Computed values

Within diffusion Monte Carlo on cohesion (with LDA's fixed nodes, against r2SCAN+rVV10), SiB2CS2 (P3m1) is found to have a DMC correction to the cohesive energy of -0.12 eV atom⁻¹.

Within r2SCAN+rVV10, MgSn3Se4 (R-3m) (remark: without LO-TO splitting) is found to have a maximum zone-center phonon frequency (no LO-TO splitting) of 234 1/cm.

theta-aluminum(III) oxide (-1.5% uniaxial strain along [010]) was studied in PBEsol, where its calculated direct band gap equals 4.928 eV. Experimentally, unstrained Al2O3 (R-3c) has a band gap of 8.8 eV.

55ZnO-45SnO2 glass (mol%) was studied in r2SCAN+rVV10 (remark: a learned potential made the glass), where its high-frequency dielectric constant equals 4.29 and its total static dielectric constant equals 15.4.

Rh2Bi3 (P63/mmc) was studied in r2SCAN, where its bandwidth of hyperbolic dispersion equals 0.00 eV and its average interband dielectric loss factor ε″ over the 800–2500 nm band equals 48.

Within HISS, Ir5InGa4 (P4/mmm) is found to have a density of electronic states g(E) within roughly 0.2 eV on either side of the Fermi level of 0.218 states/eV per atom.

Within r2SCAN with HSE06 band edges, a nitrogen-on-sulfur substitution (NS) in RhSbS3 (Pnma) (site 4c at 0.3 0.25 0.21) is found to have a number of singly occupied orbitals in the 0 charge state of 1 and a number of singly occupied orbitals in the -1 charge state of 0.00.

CaMnTa2N4 (Cmcm) was studied in r2SCAN, where its abs(CQ) for Mn equals 18.0 MHz, its Mn NQR frequency ν_NQR (highest line) equals 4.93 MHz, its zz component of the Ta electric-field-gradient tensor in its principal axis system equals -8.93 ×10²¹ V/m², its EFG asymmetry (Ta) equals 0.24, its abs(CQ) for Ta equals 685 MHz and its Ta NQR frequency ν_NQR (highest line) equals 146 MHz.

SrCd2Ge2 (I4/mmm) was studied in r2SCAN, where its ρλ figure of merit along the worst transport axis equals 26.7 ×10⁻¹⁶ Ω m².

Within G₀W₀@HSE06, MgBe2Se3 (Fdd2) (start: HSE06) is found to have a min. Eg^dir (G0W0, HSE06 start) of 4.55 eV and a G0W0 offset of the lowest direct gap above the band gap (HSE06 starting point) of 0.00 eV.

Within r2SCAN, Ca5PtAg2 (Pbam) is found to have an average Bader volume of Ca of 16.9 Å3, an average Bader volume of Pt of 49.6 Å3 and an average Bader volume of Ag of 47.8 Å3.

Within r2SCAN, Ta5Cu4Si4 (I4/m) is found to have an absorption cross section per unit volume of a small sphere in water from 400 to 700 nm of 13 μm²/μm³ and an absorption cross section per unit volume of a small sphere in water from 700 to 1350 nm of 4.3 μm²/μm³.